Simulation summary

At the DFT (r2SCAN) level, CuCe3SiS7 [P63] shows a m(Ce) of 0.99 μ_B.
At the r²SCAN+rVV10 level, C18H24CuN6O6 [P-1] shows a m(Cu) of 0.61 μ_B.
At the DFT (r2SCAN) level, PdCoV6 [Pm-3] shows a m(Co) of 0.96 μ_B.
At the DFT (r2SCAN) level, Cu3BiO6 [Cmmm] shows a m(Bi) of 0.10 μ_B.
Experimentally, Mn3AgN (Pm-3m) has an ordered moment of 3.1 μB (powder, for Mn, 4.2 K, neutron diffraction). According to DFT (r2SCAN), antiperovskite Mn3AgN [Pm-3m] has a m(Mn) of 3.30 μ_B and a m(N) of -0.07 μ_B.
At the r²SCAN+U+rVV10 level, NaCuPuCl6 [P-31c] shows a m(Cu) of -0.09 μ_B and a m(Pu) of 3.96 μ_B.
At the DFT (r2SCAN) level, Pt6Ni3V [P21/m] shows a m(V) of -1.31 μ_B.
According to DFT (r2SCAN), Cr4MoNb [F-43m] has a m(Nb) of 0.09 μ_B, a m(Mo) of 0.12 μ_B and a m(Cr) of 0.20 μ_B.
According to r²SCAN+rVV10, PuNa2RbBr6 [R3] has a m(Pu) of 4.81 μ_B.
When SnTiCo2 (Fm-3m) is measured, the ordered moment is 1.03 μB (for Co, Moment per Co). According to DFT (r2SCAN), Heusler SnTiCo2 [Fm-3m] has a m(Co) of 1.25 μ_B and a m(Ti) of -0.23 μ_B.
At the r²SCAN+U level, 2H-silver nickelate [P63/mmc] shows a m(Ag) of -0.08 μ_B and a m(O) of -0.11 μ_B.
According to r²SCAN+rVV10, Nb3TiTe6 [P6322] has a m(Ti) of 0.96 μ_B.
According to r²SCAN+U, vanadium(III) sulfate [C2/c] has a m(V) of 1.55 μ_B.
According to DFT (r2SCAN), NpSiH [Cmcm] has a m(Np) of 3.17 μ_B and a m(Si) of -0.05 μ_B.
According to r²SCAN+U+rVV10, VCaTlBr6 [C2/c] has a m(V) of 1.86 μ_B.
According to DFT (r2SCAN), Pt3Ni3Mn2 [Pmmm] has a m(Mn) of 3.82 μ_B.
At the DFT (r2SCAN) level, Cu2Fr2F7 [C2/m] shows a m(Cu) of 0.38 μ_B.
At the DFT (r2SCAN) level, HfCeLi2Se4 [P2/m] shows a m(Ce) of 1.03 μ_B and a m(Hf) of 0.05 μ_B.
At the r²SCAN+rVV10 level, RbKPuBr6 [P-31c] shows a m(Pu) of 4.00 μ_B and a m(Br) of -0.03 μ_B.
At the DFT (r2SCAN) level, IrInCaO6 [P-31c] shows a m(Ir) of 0.76 μ_B and a m(O) of 0.12 μ_B.